Simulation summary

DFT-PBEsol gives Pt₄CoMn₄Fe (Amm2) a net moment of 1.56 μB/atom.
DFT (r2SCAN) gives spinel tricobalt tetraselenide a net moment of 0.00 μB/atom.
revTPSS predicts that CuCa₂PbSi₂O₈ (P3̄m1) (using the BaCa₂CuSi₂O₈ cell parameters) has a net moment of 0.07 μB/atom.
WC gives AgTi (Pm3̄m) a net moment of 0.49 μB/atom.
r2SCAN+rVV10 predicts that MoCu₂Br₆ (R3̄) (remark: doubtful: the run may have ended in a false, metastable or unconverged electronic or spin state) has a net moment of 0.42 μB/atom.
LAK predicts that ZnFe₆Ta (P4/mmm) has a net moment of 1.61 μB/atom.
r2SCAN+rVV10 predicts that C₉H₆CoN₈O₂ (C2) has a net moment of 0.00 μB/atom.
DFT (r2SCAN) gives HfNpLi₂O₆ (P2₁/c) a net moment of 0.00 μB/atom.
DFT (r2SCAN) predicts that Zr3CoRh2 (Cmmm) has a net moment of 0.00 μB/atom.
DFT (r2SCAN) predicts that Sc₄O (Cmce) has a net moment of 0.50 μB/atom.
As measured, Cd2EuP2 (P-3m1) has a saturation moment per atom of 1.38 μB (trigonal CaAl2Si2-type, 1.8 K, magnetometry). DFT (LDA) predicts that Cd₂EuP₂ (P3̄m1) has a net moment of 1.40 μB/atom.
DFT (LDA) gives B2 zirconium cobalt a net moment of 0.00 μB/atom.